Computed values

| Formula | Space group | Case | Functional | Remark | Hole eff. mass (directional harmonic avg.) [m_0] | experimental value |
|---|---|---|---|---|---|---|
| rhombohedral Ca$_2$HgI$_4$ | R-3m | - | r2SCAN | doubtful | 4.968 | - |
| triclinic C$_{26}$H$_{26}$I$_2$N$_2$S$_3$ | P-1 | - | r²SCAN+D3(BJ) | - | 4.432 | - |
| ZrS3 | Cmcm | at 4.5 GPa | HSE06+D3 | doubtful | 1.546 | ZrS3 (P21/m) at ambient pressure: hole mass 0.49 m_e (along a, nano-ARPES) |
| LiTl2GaF6 | P-3m1 | - | r2SCAN | doubtful | 1.673 | - |